DFT results

1. Ba2GaTaO6 (Fm-3m), at 600 K: r²SCAN κ_lat 4.1 W/m-K, κ_lat without phonon-isotope scattering 4.1 W/m-K, polycrystalline lattice thermal conductivity (100 nm grain size) 3.4 W/m-K, phonon thermal diffusivity Dph 1.4 mm²/s, constant-volume heat capacity 2.98 MJ/(m³ K), heat-capacity-weighted anharmonic phonon linewidth as a percentage of frequency 4.7
2. Ba3Mo2O18P4 (P-1): r2SCAN+U G-modulus 29.7 GPa, E 74.1 GPa, ν 0.25, ρ_calc 4.29 g cm⁻³, bulk modulus 47.0 GPa, universal anisotropic index 0.77
3. LiCAF (LiCAF): revPBE V/N 12.6 Å³ per atom [experiment: volume 11.63 Å³/atom (diffraction)]
4. CuBa5 (Cm): r²SCAN ρλ product along the least favorable axis 220 ×10⁻¹⁶ Ω m², spin polarisation of the current -12 %
5. VNa3Cl6 (C2): r2SCAN+SOC spin-only saturation magnetization μ₀M_s 0.10 T
6. amorphous Sb53Ge7Se27Te13: r2SCAN with HSE06's shift (remark: a learned potential made the glass; this method failed a lab check: Tauc gap, between like materials) calculated Tauc gap energy ET 0.455 eV
7. Nb2CrO6 (C2/m): r2SCAN+SOC Cr orbital moment for magnetization along the b axis -0.027 μB, Nb orbital moment for magnetization along the b axis -0.003 μB
8. Mg8Ir2Ag (C2/m): r²SCAN G-modulus 26.5 GPa, E 69.7 GPa, ν 0.32, ρ_calc 5.68 g cm⁻³, bulk modulus 59.9 GPa, universal anisotropic index 3.9
9. Zn4HgSTe4(11-20) surface (R3m), thickness t = 4.3 Å: r2SCAN+rVV10 CBM depth below vacuum 3.21 eV
10. VYF5 (C2/c): r2SCAN+U Curie–Weiss temperature -0.91 K
11. C54 titanium digermanide: MS-PBEl V/N 15.8 Å³ per atom [experiment: volume 15.97 Å³/atom (diffraction)]
12. RuBiO4 (Pc): r²SCAN B/G ratio 2.91, P-wave velocity VP 4.97 km s⁻¹, shear-wave speed cs 2.41 km s⁻¹, Debye-averaged speed of sound 2.71 km s⁻¹, TD 346 K, κ_min 1.0 W/m-K
13. Al2ZnGeSb4 (P-42m): r2SCAN+rVV10 B0 56 GPa
14. LaYPd2 (Amm2): SevenNet-0 (machine-learned potential) lowest optical phonon frequency at Γ (imaginary shown as negative) 51.68 cm⁻¹
15. Pd2BiF11 (I4/mcm): r²SCAN density-of-states mass of conduction electrons 1.1 m_e, effective density of states for electrons at T = 300 K 2.9e+19 cm⁻³, energy difference between the first and second conduction bands 0.27 eV, mh* 3.5 m_e, DOS effective mass m*_DOS (holes) 3.6 m_e, effective density of states for holes at T = 300 K 1.7e+20 cm⁻³
16. Sc4PNS2 (P2/m): r²SCAN ρλ product along the least favorable axis 22.0 ×10⁻¹⁶ Ω m²
17. Pt5Mn (Cmmm): r²SCAN ΔEf -0.36 eV atom⁻¹
18. MoMg3As4 (Pmn21): GGA-PBEsol (remark: without LO-TO splitting) highest optical phonon frequency at Γ 315 cm⁻¹
19. AgNCO (P21/m), freestanding sheet, 2L: rVV10 cleaving energy 0.65 J m⁻²
20. amorphous Ta0.92Ti0.08O2.46: r2SCAN+rVV10 (remark: a learned potential made the glass) volumetric mass density 7.173 g cm⁻³, E 87.771 GPa, mean cation coordination number 5.582, average bond length d_avg 1.956 Å, formation energy -3.033 eV atom⁻¹
21. MgCrO4 (magnesium chromate) (Cmcm), hole carriers: HSE06+SOC Seebeck coefficient at 600 K and a carrier concentration of 1e+18 cm⁻³ 735 uV/K, Seebeck coefficient at 600 K and a carrier concentration of 1e+19 cm⁻³ 536 uV/K, Seebeck coefficient at 600 K and a carrier concentration of 1e+20 cm⁻³ 341 uV/K, Seebeck coefficient at 600 K and a carrier concentration of 1e+21 cm⁻³ 168 uV/K
22. amorphous Se46Si5Te49: r2SCAN+rVV10 (remark: a learned potential made the glass) density d 4.97 g cm⁻³
23. Ni2SrTeO6 (R3), absolute temperature 300 K: r2SCAN+U κ_lat 4.8 W/m-K, κ_lat without phonon-isotope scattering 4.8 W/m-K, polycrystalline lattice thermal conductivity (100 nm grain size) 3.0 W/m-K, phonon thermal diffusivity Dph 1.8 mm²/s, constant-volume heat capacity 2.74 MJ/(m³ K), heat-capacity-weighted anharmonic phonon linewidth as a percentage of frequency 2.1
24. NdRhH6 (R-3m): r²SCAN per-atom electron population of the occupied Nd(5d) states 1.7, centroid of the occupied Nd 5d PDOS (E_VBM = 0) -3.10 eV, per-atom electron population of the occupied Rh(4d) states 8.2, centroid of the occupied Rh 4d PDOS (E_VBM = 0) -2.54 eV, per-atom electron population of the occupied H(1s) states 1.1, centroid of the occupied H 1s PDOS (E_VBM = 0) -3.57 eV
25. Na3Pd3IrO8 (C2/m), 193Ir Mössbauer spectrum: r²SCAN isomer shift at Ir nuclei with respect to a metallic Ir absorber 0.07 mm/s
26. Sn2MgSrSe4 (P2/m): r2SCAN+rVV10 V/N 26.6 Å³ per atom
27. Zr3MgN4 (I4/mmm): r²SCAN average volume of magnesium atoms by Bader partitioning 4.7 Å^3, average volume of zirconium atoms by Bader partitioning 11.2 Å^3, average volume of nitrogen atoms by Bader partitioning 13.8 Å^3
28. C18Br6 (Fdd2), under an applied pressure of 4.5 GPa: rVV10 V/N 16.0 Å³ per atom [experiment: C18Br6 (Fdd2) at ambient pressure: volume 19.28 Å³/atom (150 K, diffraction)]
29. WC-type MoP(0001)/rhombohedral Bi2Te2S(0001) junction: r2SCAN+rVV10 d_min (film–substrate) 2.66 Å
30. Ga6NP2As3 (P3m1): PET-OMat-S (machine-learned potential) lowest optical phonon frequency at Γ (imaginary shown as negative) 40.34 cm⁻¹
31. Bi2Se2S (R3m), interstitial H, in the growth that favours it most: r2SCAN+rVV10 with HSE06 band edges formation energy E_f of the defect with charge +1 for a Fermi level at the top of the valence band 0.13 eV, formation energy E_f of the defect with charge 0 for a Fermi level at the top of the valence band 1.24 eV, formation energy E_f of the defect with charge -1 for a Fermi level at the top of the valence band 2.57 eV
32. ScNi2Sn (P63/mmc): r²SCAN ΔEf -0.53 eV atom⁻¹